First-principles data

compound	space group	system	functional	remark	result	experiment
Sc2CuGa2	#12	-	r²SCAN	-	elastic modulus c44 63.0 GPa; elastic modulus c55 58.7 GPa; elastic modulus c66 60.3 GPa; elastic modulus c15 1.5 GPa; elastic modulus c25 4.1 GPa; elastic modulus c35 5.7 GPa	-
LaBi3Mn8O20	#6	-	r2SCAN+U	-	elastic modulus c44 81.8 GPa; elastic modulus c55 69.5 GPa; elastic modulus c66 73.7 GPa; elastic modulus c15 -0.3 GPa; elastic modulus c25 0.1 GPa; elastic modulus c35 0.6 GPa	-
AuTaBr6	#148	P = 4 GPa	GGA-PBEsol	-	average electron effective mass 0.98 m_e	-
SrHoInBr6	#163	-	r2SCAN+rVV10	-	n-type DOS effective mass 2.5 m_e; effective DOS N_c (T = 300 K) 1e+20 cm^-3; ΔE to next CB 0.07 eV; effective hole mass 0.76 m_e; hole density-of-states effective mass 0.73 m_e; valence band effective density of states N_v at room temperature 1.6e+19 cm^-3	-
Sr2MgZn	#160	-	r²SCAN	-	electronic DOS in a window of about ±0.2 eV centered on the Fermi energy 0.968 states/eV per atom; mean magnitude of the group velocity on the Fermi surface 4.309 10⁵ m/s; Drude plasma energy ħω_p averaged over directions 4.310 eV; ħω_p,ab 4.495 eV; Drude ħω_p (c-axis component) 3.914 eV; orientation-averaged ρλ product 14.46 10⁻¹⁶ Ω m²	-
perovskite manganese titanate	-	-	r2SCAN+U	-	shear modulus G 104 GPa; E 268 GPa; Poisson's ratio ν 0.28; ρ 4.84 g/cm^3; K 205 GPa; universal elastic anisotropy (A_U) 0.06	bulk modulus 227 GPa (perovskite (MnTiO3-III), single crystal, high-pressure phase, extrapolated to zero pressure, diamond-anvil single-crystal XRD); MnTiO3 (R-3): density 4.54 g/cm³ (298 K)
diplatinum silicide	#139	-	r²SCAN	-	shear modulus G 75.2 GPa; E 203 GPa; Poisson's ratio ν 0.35; ρ 15 g/cm^3; K 226 GPa; universal elastic anisotropy (A_U) 1.1	density 15.196 g/cm³ (α, ZrH2 type, at 34 at.% Si, X-ray density)
LiLa2AgO2Se2	#115	-	GGA-PBEsol	-	bulk elastic modulus 71 GPa	-
Ni2HfTe3	#11	-	r2SCAN+rVV10	-	density of states at the Fermi level 0.64 per eV per atom	-
sodium monouranate	#56	-	HSE	-	calculated bandgap 3.98 eV	-
neodymium dioxymonocyanamide	#164	-	r²SCAN	-	average Nd Bader charge 2.19 e; average C Bader charge 1.73 e; average O Bader charge -1.40 e; average N Bader charge -1.65 e	-
GeSi3	#63	Ge-site Al, +2.4% (010) epitaxial strain, dopant fraction 1/8	mBJ	-	calculated width of the largest electronic gap close to E_F 0.753 eV; calculated ε(lowest unoccupied) − ε(highest occupied) 0.000 eV	-
vanadium sesquioxide	#2	-	r2SCAN+U	-	maximum spin moment within an atomic sphere 1.51 Bohr magnetons	V2O3 (C2/c): ordered moment 1.2 μB (for V, neutron diffraction)
C14H18BrClN2	#2	-	r2SCAN+rVV10	-	effective hole mass along a direction 17 degrees from the crystallographic b axis 32 m_e	-
SrRuFeGe2	#119	-	GGA-PBEsol	-	unit cell dimension a 4.087 angstrom; cell length c 10.79 angstrom	-
CdHg2ZnS4	Ama2	-	optB88-vdW	doubtful: it includes the strain energy of another functional's geometry	formation enthalpy -0.63 eV per atom	-